We ran r²SCAN+rVV10 on Ag3BO3 [P63/mmc] and found that its reflectance at 450 nm is 21 %, its reflectance at 550 nm is 17 %, its reflectance at 633 nm is 16 % and its reflectance at 650 nm is 17 %.
We ran the Boltzmann equation for a metal (r²SCAN, scaled by Ziman's formula, with PBEsol's spin-orbit correction) on Nb3Sb [Pm-3n] and found that its Ziman resistivity ρ_e-ph at T = 77 K is 9.63 uOhm cm.
We ran r²SCAN+rVV10 on Hf1 Na2 Te3 [C2/m, no. 12] and found that its E_hull is 0.0 meV atom⁻¹, its E_coh per atom is 3.84 eV/atom, its calculated density is 5.76 g/cc and its formation energy per atom including spin-orbit coupling is -1.085 eV/atom.
When rhombohedral SrSn₂As₂(0001)/cubic FeRh(110), coincidence cell 2 is calculated with r²SCAN+rVV10, the work of separation is 1.63 J/m2, the closest atomic contact across the interface is 2.57 angstrom and the contact potential difference Φ(SrSn₂As₂) − Φ(FeRh) is -1.09 eV.
When Y2AuSe [Cmcm] is calculated with r2SCAN, the G-modulus is 38.9 GPa, the Young modulus is 101 GPa, the Poisson ratio (ν) is 0.30, the calculated density is 7.80 g/cc, the modulus of hydrostatic compression is 84.2 GPa and the universal anisotropy factor A_U is 1.6.
When Ag2 Cu1 Pt5 [I4/mmm, no. 139] is calculated with r2SCAN, the compression modulus is 199 GPa.
When F_S in orthorhombic AgGaS₂ (Wyck. 4a, frac. coords. 0.1 0.14 0.61, most defect-favoring growth limit) is calculated with r²SCAN with HSE06 band edges, the formation energy ΔE_f with the Fermi level at the center of the bandgap is 1.09 eV.
We ran r²SCAN+rVV10 on Br1 Cu2 I2 Rb1 [P2₁/m, no. 11] and found that its calculated minimum direct band gap is 2.37 eV and its calculated SOC-corrected band gap is 2.30 eV.
We ran r²SCAN with spin–orbit coupling on electron carriers in O4 Pd1 S1 [C2/c, no. 15] (remark: The undoped crystal's own electrons and holes change the coefficient by 10 μV/K or more up to 10¹⁸ per cm³ at 900 K, and the second set's often at heavier doping and lower temperature too. Those values hang on the gap, and on giving electrons and holes the same relaxation time. r2SCAN usually makes a gap too narrow. HSE06 gives these bands a gap of 3.15 eV) and found that its Seebeck coefficient α for a doping density of 1e+18/cm³ at 900 K is -751 uV/K, its Seebeck coefficient α for a doping density of 1e+19/cm³ at 900 K is -586 uV/K, its Seebeck coefficient α for a doping density of 1e+20/cm³ at 900 K is -388 uV/K and its Seebeck coefficient α for a doping density of 1e+21/cm³ at 900 K is -192 uV/K.
When LaMoRuP2 [I-4m2] is calculated with r2SCAN, the imaginary part of the interband dielectric function at 0.5 eV is 56, the imaginary part of the interband dielectric function at 0.75 eV is 35, the imaginary part of the interband dielectric function at 1 eV is 18, the imaginary part of the interband dielectric function at 1.25 eV is 15, the imaginary part of the interband dielectric function at 1.5 eV is 15 and the imaginary part of the interband dielectric function at 2 eV is 16.
We ran r2SCAN on F diffusing interstitially in Si (q = +1) (remark: At the lowest form or the saddle a carrier is only weakly bound, and spreads over much of the supercell; not checked against measurements) and found that its E_m (3D) is 1.70 eV.
When O1 Sc3 Zr1 [P4/mmm, no. 123] is calculated with r2SCAN, the calculated density is 4.26 g/cc, the E_compound − E_competing phases is 110 meV atom⁻¹, the E_coh per atom is 5.30 eV/atom and the DOS at E_F is 1.02 per eV per atom.
When As3 Mg2 P1 Si2 [C2, no. 5] is calculated with r2SCAN, the elastic constant C44 is 40.9 GPa, the elastic constant C55 is 28.1 GPa, the elastic constant C66 is 47.0 GPa, the elastic constant C15 is -20.9 GPa, the elastic constant C25 is 4.3 GPa and the elastic constant C35 is 7.1 GPa.
When P-4m2 InGaAs2(001) [zincblende (100)] on I4/mmm Ba2SnO4(001) is calculated with r²SCAN+rVV10, the work of separation is 0.995 J/m2, the closest atomic contact across the interface is 1.92 angstrom and the interfacial dipole is 2.98 eV.
When Ac2 N6 P2 Zr1 [R3̄m, no. 166] is calculated with r2SCAN, the zz component of the P electric-field-gradient tensor in its principal axis system is -1.93 ×10²¹ V/m², the EFG asymmetry parameter η at the P site is 0.00, the zz component of the N electric-field-gradient tensor in its principal axis system is 1.50 ×10²¹ V/m², the EFG asymmetry parameter η at the N site is 0.47, the absolute value of eQV_zz/h at the nitrogen nucleus is 0.743 MHz and the highest NQR transition frequency for N is 0.645 MHz.
We ran r2SCAN on neutral Va_Zn in Pt2 Y3 Zn3 [Cmcm, no. 63] (Zn-rich regime) and found that its defect formation energy is 1.26 eV.
We ran r2SCAN on Cu1 Fe2 Mo3 N1 [Fd3̄m, no. 227] (remark: the magnetic order is undecided) and found that its max. atomic moment is 2.94 μ_B, its magnetisation μ_0M is 0.81 T, its modulus of the electron spin polarization P(E_F) is 16 % and its FM stabilisation energy against the most favourable competing order is 2 meV per magnetic atom.
When Au3 Mn2 Pd3 [Immm, no. 71] is calculated with r2SCAN, the density of states at the Fermi energy including spin-orbit interaction is 0.26 per eV per atom.
We ran r2SCAN on ZrTa2N4 [Cmcm] and found that its density of states at the Fermi energy including spin-orbit interaction is 0.43 per eV per atom and its cohesive energy per atom with spin-orbit coupling (SOC) is 7.12 eV/atom.
We ran r2SCAN on a neutral Ni vacancy in NbNiCuAl [F-43m] (32-atom cell) and found that its near-Fermi-level density of states (DOS, window half-width ≈ 0.4 eV) is 0.507 states/eV per atom.
When Cu1 O7 P2 Sr1 [P2₁/c, no. 14] is calculated with r2SCAN, the elastic constant C11 is 106 GPa, the elastic constant C12 is 54.0 GPa, the elastic constant C13 is 51.9 GPa, the elastic constant C22 is 160 GPa, the elastic constant C23 is 42.8 GPa and the elastic constant C33 is 119 GPa.
When Y2ZnGe3 [P-6m2] is calculated with HSE06 (remark: doubtful: it includes the strain energy of another functional's geometry), the heat of formation is -0.66 eV/atom.
When O6 Sn1 Ta2 [P3̄1m, no. 162] is calculated with r²SCAN+rVV10, the volume per atom is 13.9 Å3/atom. As measured, O6 Sn1 Ta2 (Cc) has a volume of 12.85 Å³/atom (diffraction).
When Ta2Ni4Zn3 [P-3m1] is calculated with r2SCAN, the density of states at the Fermi energy including spin-orbit interaction is 0.65 per eV per atom and the cohesive energy per atom with spin-orbit coupling (SOC) is 4.38 eV/atom.
We ran PBEsol on Au3 Ni1 [P4/mmm, no. 123] (-4.5% biaxial strain in (001), no Poisson relaxation) and found that its lowest zone-center optical phonon frequency (negative if imaginary) is 89.95 1/cm.
We ran r2SCAN on Rh1 Sn1 Th1 [P6̄2m, no. 189] and found that its volume-normalized absorption cross section of a small nanosphere in water (400–700 nm) is 11 μm²/μm³ and its volume-normalized absorption cross section of a small nanosphere in water (700–1350 nm) is 3.0 μm²/μm³.
We ran r²SCAN+rVV10 on non-crystalline 75HfO₂–14.4Sc₂O₃–10.6La₂O₃ (mol%) (remark: a learned potential made the glass) and found that its mass density (ρ) is 7.686 g/cc, its Young modulus is 123.226 GPa, its average cation CN is 6.281, its average bond length d_avg is 2.181 angstrom and its ΔE_form is -3.760 eV/atom.
When O14 P2 Pb3 W1 Zn3 [P321, no. 150] is calculated with HSE06, the electronic contribution to the dielectric constant is 3.79, the n is 1.95, the Δn is 0.043, the normal-incidence reflectance below the band gap is 0.103 and the electronic contribution to the polarizability is 36.4 Å³ per formula unit.
We ran r²SCAN+rVV10 on Co1 Ge1 Ni2 [P4/mmm, no. 123] (remark: doubtful) and found that its lowest zone-center optical phonon frequency (negative if imaginary) is 164.2 1/cm.
We ran HSE06 on Cu1 F4 Mg1 [P2₁/c, no. 14] and found that its calculated band gap is 4.71 eV.
We ran r2SCAN on NaP [P212121] and found that its P–P nearest-neighbor distance is 2.22 angstrom and its minimum Na–P interatomic distance is 2.87 angstrom.
We ran r2SCAN on Ag2 Mg8 Pt1 [C2/m, no. 12] and found that its G-modulus is 26.0 GPa, its Young modulus is 67.2 GPa, its Poisson ratio (ν) is 0.29, its calculated density is 4.67 g/cc, its modulus of hydrostatic compression is 53.1 GPa and its universal anisotropy factor A_U is 0.86.